First-principles data

Compound  Symmetry  lab value  Method  Result
CoNiZr$_2$  No. 38  -  r2SCAN  rigidity modulus 31 GPa; modulus of elasticity in tension 87 GPa
AuSbV$_6$  No. 200  -  r2SCAN  rigidity modulus 79.4 GPa; modulus of elasticity in tension 199 GPa; Poisson ratio 0.25; ρ$_{calc}$ 8.56 g/cm³; bulk modulus 134 GPa; universal elastic anisotropy index 0.26
AsScV  No. 62  -  r2SCAN  rigidity modulus 81.1 GPa; modulus of elasticity in tension 197 GPa; Poisson ratio 0.22; ρ$_{calc}$ 5.70 g/cm³; bulk modulus 115 GPa; universal elastic anisotropy index 0.61
As$_2$O$_9$Sr$_2$V  No. 9  -  r²SCAN+U  rigidity modulus 46.2 GPa; modulus of elasticity in tension 119 GPa; Poisson ratio 0.29; ρ$_{calc}$ 4.74 g/cm³; bulk modulus 91.8 GPa; universal elastic anisotropy index 0.77
CaY2Cu  P4/mmm  -  r2SCAN  rigidity modulus 22.5 GPa; modulus of elasticity in tension 57.2 GPa; Poisson ratio 0.27; ρ$_{calc}$ 4.01 g/cm³; bulk modulus 41.6 GPa; universal elastic anisotropy index 0.26
Ba$_6$Bi$_3$O  No. 36  -  r²SCAN+rVV10  rigidity modulus 7 GPa; modulus of elasticity in tension 19 GPa
Ag$_2$F$_6$Hf  No. 189  -  r2SCAN  rigidity modulus 19.3 GPa; modulus of elasticity in tension 54.1 GPa; Poisson ratio 0.40; ρ$_{calc}$ 7.57 g/cm³; bulk modulus 89.4 GPa; universal elastic anisotropy index 1.2
AcNaS$_2$  No. 166  -  r2SCAN  rigidity modulus 22 GPa; modulus of elasticity in tension 55 GPa
Y3Ag5Al6  Immm  -  r2SCAN  rigidity modulus 46.5 GPa; modulus of elasticity in tension 119 GPa; Poisson ratio 0.28; ρ$_{calc}$ 5.90 g/cm³; bulk modulus 89.9 GPa; universal elastic anisotropy index 0.48
Nb$_2$Ti$_3$Zn$_3$  No. 71  -  r2SCAN  rigidity modulus 43.6 GPa; modulus of elasticity in tension 117 GPa; Poisson ratio 0.35; ρ$_{calc}$ 6.75 g/cm³; bulk modulus 126 GPa; universal elastic anisotropy index 6.9
Cr$_4$Cu$_2$MgS$_8$  No. 166  -  r2SCAN  rigidity modulus 54.7 GPa; modulus of elasticity in tension 138 GPa; Poisson ratio 0.26; ρ$_{calc}$ 4.06 g/cm³; bulk modulus 96.6 GPa; universal elastic anisotropy index 0.13
Cu$_2$F$_8$Zn  No. 14  -  r2SCAN  rigidity modulus 20.9 GPa; modulus of elasticity in tension 54.2 GPa; Poisson ratio 0.30; ρ$_{calc}$ 4.35 g/cm³; bulk modulus 40.3 GPa; universal elastic anisotropy index 2.1
AlGeLaPt  No. 63  -  r2SCAN  rigidity modulus 34.9 GPa; modulus of elasticity in tension 94.1 GPa; Poisson ratio 0.35; ρ$_{calc}$ 8.53 g/cm³; bulk modulus 104 GPa; universal elastic anisotropy index 0.49
Fe$_3$HNb$_3$  No. 227  -  r2SCAN  rigidity modulus 62 GPa; modulus of elasticity in tension 166 GPa
Sr6Bi3P  P21/c  -  r²SCAN+rVV10  rigidity modulus 13.6 GPa; modulus of elasticity in tension 35.5 GPa; Poisson ratio 0.30; ρ$_{calc}$ 4.93 g/cm³; bulk modulus 29.2 GPa; universal elastic anisotropy index 0.41
AuBa$_2$Ge$_2$Zn  No. 187  -  r2SCAN  rigidity modulus 28.2 GPa; modulus of elasticity in tension 71.0 GPa; Poisson ratio 0.26; ρ$_{calc}$ 6.73 g/cm³; bulk modulus 48.2 GPa; universal elastic anisotropy index 0.08
BiLa$_3$Te$_3$  No. 148  -  r²SCAN+rVV10  rigidity modulus 21.2 GPa; modulus of elasticity in tension 54.7 GPa; Poisson ratio 0.29; ρ$_{calc}$ 6.54 g/cm³; bulk modulus 43.7 GPa; universal elastic anisotropy index 0.10
HfPt$_6$Zn$_5$  No. 65  -  r2SCAN  rigidity modulus 73.1 GPa; modulus of elasticity in tension 195 GPa; Poisson ratio 0.33; ρ$_{calc}$ 15.7 g/cm³; bulk modulus 196 GPa; universal elastic anisotropy index 0.45
BaCoNiP$_2$  No. 119  -  r2SCAN  rigidity modulus 49.6 GPa; modulus of elasticity in tension 124 GPa; Poisson ratio 0.25; ρ$_{calc}$ 5.80 g/cm³; bulk modulus 83.2 GPa; universal elastic anisotropy index 0.44
AuBe5-type ZrNi5  F-43m  ZrNi5 (F-43m): Young's modulus 250.2 GPa (polycrystal, film, nanoindentation)  r2SCAN  rigidity modulus 98 GPa; modulus of elasticity in tension 251 GPa
GaAl2GeSiAs3  R3m  -  r2SCAN  rigidity modulus 49 GPa; modulus of elasticity in tension 121 GPa
Mg$_2$RhZr  No. 99  -  r2SCAN  rigidity modulus 30.0 GPa; modulus of elasticity in tension 78.5 GPa; Poisson ratio 0.31; ρ$_{calc}$ 5.16 g/cm³; bulk modulus 66.9 GPa; universal elastic anisotropy index 4.6
8H-Ba$_2$CrO$_6$Ta  -  -  r²SCAN+U  rigidity modulus 94.4 GPa; modulus of elasticity in tension 235 GPa; Poisson ratio 0.24; ρ$_{calc}$ 7.43 g/cm³; bulk modulus 153 GPa; universal elastic anisotropy index 0.01
Sc2InN  Cmcm  -  r2SCAN  rigidity modulus 75.0 GPa; modulus of elasticity in tension 182 GPa; Poisson ratio 0.22; ρ$_{calc}$ 5.39 g/cm³; bulk modulus 105 GPa; universal elastic anisotropy index 0.35